r2SCAN run on YSn (Pnma) finished: mean interband ε2 from 800 to 2500 nm = 20
r2SCAN run on CuVF6 (P-1) finished: effective density of valence states at 300 K = 5.2e+20 per cm³, distance to the next valence band of its spin = 0.43 eV, distance to the valence top of the other spin = 1.37 eV
r2SCAN run on Fe3Ni (P2/m) finished: density of states within about 0.2 eV of the Fermi level = 0.590 states/eV per atom, mean Fermi velocity = 4.112 10⁵ m/s, spin polarisation near the Fermi level = -57.94 %, largest spin moment on one atom = 2.753 μB
r2SCAN run on NaErO2 (C2/c) finished: strongest Raman line = 389 cm-1, mean electronic permittivity = 3.42
r²SCAN+rVV10 run on BaSr2AgCl8 (P-1) finished: energy above hull = 61 meV/atom, cohesive energy = 3.96 eV/atom, density = 3.44 g/cm³
HSE06 run on hafnium silicate (HfSiO4) (I4_1/amd), complex of O-site N and O-site N (remark: the host may rearrange around N_O–N_O(+3)) finished: binding energy (positive if they attract) (N_O(+1) + N_O(+2) → N_O–N_O(+3)) = 3.66 eV
r2SCAN run on L12 CrPt3 (Pm-3m) finished: density of states within about 0.2 eV of the Fermi level = 1.247 states/eV per atom, mean Fermi velocity = 3.106 10⁵ m/s, spin polarisation near the Fermi level = 50.64 %, shear modulus (Hill average) = 93.32 GPa, Young's modulus (Hill average) = 247.4 GPa, elastic constant C11 = 340.1 GPa
r²SCAN+rVV10 run on Ag3TcI2Cl6 (C2/m) finished: magnetisation = 0.077 T, spin polarisation at Fermi level = 88 %
r²SCAN+rVV10 with HSE06 band edges run on tetragonal germanium dioxide (110)/orthorhombic CsS(011) stack finished: valence offset (film less substrate) = -3.51 eV, conduction offset (film less substrate) = -2.46 eV
r²SCAN+rVV10 run on Ba2NiP2 (C2/m) finished: states at the Fermi level = 0.58 per eV per atom
r2SCAN run on Li2PaSe3 (Immm) finished: nearest neighbours (Li–Se) = 2.81 Å, nearest neighbours (Pa–Se) = 2.85 Å
r2SCAN run on Y2Pd9Pt (P4/mmm) finished: reflectance (450 nm) = 50 %, reflectance (550 nm) = 44 %, reflectance (633 nm) = 48 %, reflectance (650 nm) = 50 %
r2SCAN run on ZrNiH3 (Cmcm) finished: resistivity times mean free path along worst axis = 18.0 ×10⁻¹⁶ Ω m²
r²SCAN with spin–orbit coupling run on Na2O2 (P-62m), electrons finished: highest power factor over relaxation time (with a coefficient of at least 100 microvolt per K, 900 K) = 27 ×10¹⁰ W/(m K² s)
HSE06 run on beta-strontium orthosilicate finished: lattice thermal conductivity along a at 300 K by the Boltzmann equation in HSE06 = 1.52 W/(m K), lattice thermal conductivity along b at 300 K by the Boltzmann equation in HSE06 = 2.06 W/(m K), lattice thermal conductivity along c at 300 K by the Boltzmann equation in HSE06 = 1.48 W/(m K), free path beyond which half of the heat is carried at 300 K by the Boltzmann equation in HSE06 = 12.9 nm, mean lattice thermal conductivity with one isotope of each element at 300 K by the Boltzmann equation in HSE06 = 1.68 W/(m K), share of the heat-carrying phonons' scattering that is by four-phonon collisions at 300 K by the Boltzmann equation in HSE06 = 12.1 %
HSE06 run on CsBaNiCl6 (I-4m2) finished: calculated least direct gap = 0.88 eV
PBEsol0 run on Ba5B3O9F (Cm) finished: calculated band gap = 5.82 eV [measured: Ba5B3O9F (orthorhombic, Sr5(BO3)3F type, Pnma): optical gap = 5.42 eV (single crystal, 80 K, optical absorption)]
HSE06 run on Tl2PuI4Br2 (C2/m) finished: calculated band gap = 1.38 eV
r2SCAN run on CaAgGe2 (P2_1/m) finished: mean interband ε2 from 800 to 2500 nm = 20
HSE06 run on C8H10FNO4 (C2) finished: calculated least direct gap = 6.28 eV, calculated band gap with spin-orbit coupling = 6.16 eV
r2SCAN run on YScSi (I4/mmm) finished: magnetic moment = 0.28 μB/atom
SevenNet-l3i5 (machine-learned potential) run on ZrBi (P2_13), neutral Zr interstitial, 32-site supercell, μ_Zr at the Zr-rich limit finished: formation energy = 2.77 eV
r²SCAN+rVV10 and r²SCAN run on SrLaAsS (R3m) finished: electron Frohlich coupling = 1.08, electron polaron binding = 32 meV, electron polaron mass = 0.45 m_e, hole Frohlich coupling = 1.47, hole polaron binding = 44 meV, hole polaron mass = 1.0 m_e
r2SCAN run on Y5Sn3/AlGaSb2(001) metal-semiconductor junction finished: interface energy = -0.27 J/m²
r²SCAN+rVV10 with HSE06 band edges run on ZnIn2Se2S2 (P1), Zn-site Al finished: transition level above valence band (+1/0) = 2.15 eV, transition level below conduction band (+1/0) = 0.03 eV
r²SCAN+rVV10 run on Li2PuBr6 (P-31c) finished: formation energy = -1.66 eV/atom
r2SCAN run on Sc2CuGa8 (P4/mmm), (100) surface finished: surface energy = 0.97 J/m2
HSE06 with spin–orbit coupling run on Zr2Ni2AlBi (I-42d), holes finished: highest power factor over relaxation time (300 K) = 22 ×10¹⁰ W/(m K² s), highest power factor over relaxation time (600 K) = 44 ×10¹⁰ W/(m K² s), highest power factor over relaxation time (900 K) = 52 ×10¹⁰ W/(m K² s)
r2SCAN run on Fe3CuSb8 (P2/m) finished: states at Fermi level with spin-orbit coupling = 0.36 per eV per atom
HSE06 run on Cs4NaCr3Br12 (Im-3m) finished: calculated gap of one spin = 4.86 eV
LDA run on MgAsF5 (Immm) (remark: doubtful: it includes the strain energy of another functional's geometry) finished: formation energy = -2.71 eV/atom
r2SCAN run on NaAg3O2 (Ibam), at 300 K finished: lattice thermal conductivity = 2.3 W/(m K), isotopically pure lattice thermal conductivity = 2.3 W/(m K), lattice thermal conductivity in 100 nm grains = 1.9 W/(m K), lattice thermal diffusivity = 0.99 mm²/s, isochoric heat capacity = 2.30 MJ/(m³ K), heat capacity weighted anharmonic linewidth percent of frequency = 2.7